Simulation summary

compound & symmetry & case & theory & remark & result & observed \\
\hline
KTe2O6 & C2/m & - & DFT-r2SCAN & - & formation enthalpy -1.26 eV/atom & - \\
Pd2Tl3 & P-3m1 & - & DFT-HSE06 & - & near-Fermi-level density of states (DOS, window half-width ≈ 0.2 eV) 0.243 states/eV per atom & - \\
Ba$_2$Pd$_4$AuIn$_3$ & P$\bar{4}$m2 & - & DFT-r2SCAN & - & atomic volume 24.3 Å³ per atom & - \\
In$_3$AlPAs$_3$ & Pmm2 & at 2 GPa & PET-OMat-S (machine-learned potential) & - & lowest zone-centre optic mode frequency (negative when imaginary) 44.95 1/cm & - \\
F$\bar{4}$3m BN(110)/Pnnm PtO$_2$(100) interface, fit 2 & - & - & r²SCAN+rVV10 & - & work of separation W$_{sep}$ 1.68 J m⁻²; shortest distance across the interface 1.44 angstrom; interfacial dipole -0.388 eV & - \\
HfTiCAs & P$\bar{3}$m1 & - & DFT-r2SCAN & - & shear modulus μ 105 GPa; modulus of elasticity in tension 264 GPa; ν 0.25; crystal density 8.92 g/cm^3; incompressibility K 177 GPa; elastic anisotropy index Aᵁ 0.58 & - \\
Cu2CdGeTe2S2 & C2 & - & DFT-r2SCAN & signs depend on the cell's orientation & piezoelectric stress coefficient e$_{34}$ -0.06 C m⁻²; piezoelectric stress coefficient e$_{36}$ -0.05 C m⁻² & - \\
a-Te-As-Sb (31 at.% As and 14 at.% Sb, balance Te) & - & - & DFT-HSE06 & a learned potential made the glass & calculated bandgap energy with band tails omitted 1.232 eV & - \\
Pb$_9$TiO$_{11}$ & P4 & - & r²SCAN+rVV10 shifted to the HSE06 gap & - & static refractive index n(0) 2.47; optical dielectric constant 6.08; n at 589 nm 2.63; long-wavelength refractive-index anisotropy 0.135; birefringence (λ = 589 nm) 0.166; direct absorption onset at α = 1 μm⁻¹ 3.08 eV & - \\
Nb$_2$Ir$_2$SnGe & Pm & - & DFT-r2SCAN & - & electron DOS effective mass 0.45 m_e; N$_C$ (300 K) 7.5e+18 per cm³; energy of the next conduction band above the lowest one 0.01 eV; effective mass (holes) 0.74 m_e; m*$_{DOS}$,h 1.3 m_e; valence band effective density of states N$_v$ at room temperature 3.7e+19 per cm³ & - \\
CoSc(BO$_3$)$_2$ & R$\bar{3}$ & - & G₀W₀@r²SCAN & - & calculated smallest direct gap from G0W0 with spin-orbit coupling 3.54 eV; calculated E$_g$,dir − E$_g$ (G0W0+SOC) 0.12 eV & - \\
fergusonite LuNbO$_4$ & C2/c & - & DFT-r2SCAN & - & strongest infrared line wavenumber 584 1/cm; infrared intensity I$_{IR}$ of the strongest IR-active phonon 1517 km/mol; ΣI_IR 6394 km/mol; largest ω$_{LO}$ among the polar modes 842 1/cm & - \\
a-AlZrON (38.5 at.% Al, 2.5 at.% Zr, 52 at.% O and 7.1 at.% N) & - & - & r²SCAN+rVV10 & a learned potential made the glass; this method failed its lab check; its conductivities tend to be low & κ$_{AF}$ at room temperature 1.44 W/(m K); thermal diffusivity α at room temperature 0.590 mm²/s & - \\
TiCo$_7$ & Fm$\bar{3}$m & j: 0.1, double counting: fixed, bands: pbesol, kelvin: 600 & PBEsol+DMFT at 600 K with J = 0.1 eV and a fixed double counting, paramagnetic & - & DMFT bandgap E$_g$ in the PM phase 0.0 eV; effective mass enhancement from dynamical mean-field theory 1.50; DMFT Sommerfeld coefficient C$_{el}$/T per formula unit 46.7 mJ/(mol K²); largest screened local moment along one axis from paramagnetic DMFT 0.20 Bohr magnetons; largest equal-time local moment along one axis in DMFT 1.51 Bohr magnetons & - \\
Y$_6$WO$_{12}$ & R$\bar{3}$ & - & HISS & - & calculated band gap E$_g$ 5.47 eV & - \\
MnFe$_2$Al$_3$ & P4/mmm & - & PBEsol+DMFT & - & highest long-lived on-site d-electron moment in the paramagnetic (PM) phase 2.155 Bohr magnetons; largest instantaneous d-shell magnetic moment 2.675 Bohr magnetons & - \\
Sr$_2$CaAg$_4$Zn$_3$ & P$\bar{4}$m2 & - & DFT-r2SCAN & - & real relative permittivity (n² − k²) at 633 nm -13; dielectric loss factor ε″ at 633 nm wavelength 9.8 & - \\
cubic Ti$_2$C & - & - & DFT-PBEsol & - & bulk modulus B 149 GPa & - \\
Ba$_2$CuO$_2$Cl & R$\bar{3}$m & - & r²SCAN shifted to the HSE06 gap & - & static refractive index n(0) 1.82; optical dielectric constant 3.33; n at 589 nm 1.87; long-wavelength refractive-index anisotropy 0.069; birefringence (λ = 589 nm) 0.085; Abbe's number 22 & - \\
Pm$\bar{3}$m TiRe(100)/P4/nmm Ba$_2$OTe(001) interface & - & - & r²SCAN+rVV10 & - & shortest distance across the interface 2.93 angstrom; interfacial dipole 2.34 eV & - \\
Zr$_3$RhIr$_2$Al$_3$ & P$\bar{6}$2m & - & DFT-r2SCAN & - & shortest Rh–Al bond length 2.53 angstrom; shortest Ir–Al bond length 2.71 angstrom; shortest Zr–Ir bond length 2.79 angstrom & - \\
CsCl-type RuGa & - & - & PBE+D3 & - & atomic volume 13.5 Å³ per atom & volume 13.64 Å³/atom (diffraction) \\
a-Zr-Ti-O (cation ratio Zr:Ti = 65:35) & - & - & r²SCAN+rVV10 & a learned potential made the glass & average Born dynamical charge of oxygen -2.60 e; average Born dynamical charge of titanium 4.97 e; average Born dynamical charge of zirconium 5.31 e & - \\
HgIn$_4$SnS$_8$ & R3m & - & DFT-r2SCAN & - & number of electrons in occupied 5d states per Hg atom 9.9; mercury 5d band centre (filled states only, Fermi level at zero) -7.74 eV; number of electrons in occupied 5s states per In atom 1.0; indium 5s band centre (filled states only, Fermi level at zero) -7.39 eV; number of electrons in occupied 5p states per In atom 1.5; number of electrons in occupied 5s states per Sn atom 1.8 & - \\
hexagonal LuMnO$_3$ & P6$_3$cm & - & MS2 & - & G$_{iso}$ 79.7 GPa; E (polycrystalline average) 208 GPa; aggregate Poisson's ratio 0.305; elastic stiffness constant C$_{11}$ 242 GPa; elastic stiffness constant C$_{12}$ 126 GPa; elastic stiffness constant C$_{13}$ 133 GPa & - \\
NbMoRhIr & Pmmm & - & DFT-r2SCAN & - & real relative permittivity (n² − k²) at 633 nm 4.9; dielectric loss factor ε″ at 633 nm wavelength 33 & - \\
Li$_2$Ti$_3$Pt$_2$CuAl$_3$ & Imm2 & - & B3LYP & - & calculated minimum direct band gap 1.25 eV; crystal density 6.86 g/cm^3 & - \\
YPd$_2$In$_2$ & P2$_1$/m & - & DFT-r2SCAN & - & R(450 nm) 48 %; R(550 nm) 49 %; R(633 nm) 52 %; R(650 nm) 54 % & - \\
InAlS2 & C2/c & carriers: holes & DFT-HSE06 & - & m$_h$* in the lightest direction (HSE06) 0.43 m_e; m$_h$* in the heaviest direction (HSE06) 3.04 m_e; assured DOS mass m$_d$* for holes from HSE06 1.21 m_e; N$_v$*K* for holes (HSE06) 1.5; assured hole Fermi surface complexity factor (HSE06) 1.5; minimum vertical separation between the two highest valence bands near the VBM (HSE06) 0.25 eV & - \\
Co5Pt2 & C2/m & - & DFT-r2SCAN & - & N(E$_F$) with SOC 0.81 per eV per atom; cohesive energy E$_c$ including the spin-orbit interaction 4.84 eV/atom & - \\
Zr$_4$CN$_3$ & P3m1 & - & DFT-r2SCAN & - & crystal density 7.05 g/cm^3; energy above the convex hull of competing phases 42 meV atom⁻¹; atomisation energy per atom 7.30 eV/atom; N(E$_F$) 0.33 per eV per atom & - \\
NaHoGeO4 & Pnma & (101) surface, ending in half a plane of Na over 3 O & DFT-r2SCAN & 4f levels left out & occupied surface-state energy relative to the VBM 0.47 eV; energy of the lowest unoccupied surface state below the CBM 0.37 eV; mean of the two principal surface stresses (tension positive) 0.2 N/m & - \\